| formula | space group | functional | remark | result | measured |
|---|---|---|---|---|---|
| Ga2AsP | Pmc21 | r2SCAN+rVV10 | - | calculated band gap 1.36 eV | Ga2AsP (alloy, F-43m): band gap 2.0 eV (300 K) |
| Fm-3m YH2(110)/I4/mmm Ca4Bi2O(001) | - | r2SCAN+rVV10 | this method failed a lab check: work of separation | work of separation 0.80 J m⁻² | - |